[r²SCAN] MoRu2 [P63/mmc, hexagonal]: mean atomic volume = 14.8 Å3/atom
[r²SCAN] BaIr2Sb2 [P21/m]: mean atomic volume = 23.2 Å3/atom
[HSE] AuBi2CuTe6 [Cm, monoclinic]: mean atomic volume = 33.5 Å3/atom
[DFT-LDA] rock-salt NTi [Fm-3m, cubic], (111) biaxial strain, ε = +2.4%: mean atomic volume = 9.4 Å3/atom; vs experiment: unstrained NTi (Fm-3m): volume = 9.49 Å³/atom (diffraction)
[HSE] Ga2GeMgN4 [Pmn21, orthorhombic]: mean atomic volume = 11.5 Å3/atom
[HSE] AlLiO6PbSn [R3, rhombohedral]: mean atomic volume = 11.1 Å3/atom
[r²SCAN] GeIn [F-43m, cubic]: mean atomic volume = 29.0 Å3/atom
[r²SCAN] Ba5O21Y8Zn4 [I4/m, tetragonal]: mean atomic volume = 14.2 Å3/atom
[r²SCAN+rVV10] Cl4HgKTl [P21/m, monoclinic]: mean atomic volume = 29.7 Å3/atom
[r²SCAN] Si3V5 [I4/mcm, tetragonal]: mean atomic volume = 12.8 Å3/atom; vs experiment: volume = 13.21 Å³/atom (diffraction)
[r²SCAN] CdSiAs0.214P1.786 [I-42d], random alloy: mean atomic volume = 21.5 Å3/atom
[r²SCAN+rVV10] TiSn3Sb5 [P2221], no spin: mean atomic volume = 27.9 Å3/atom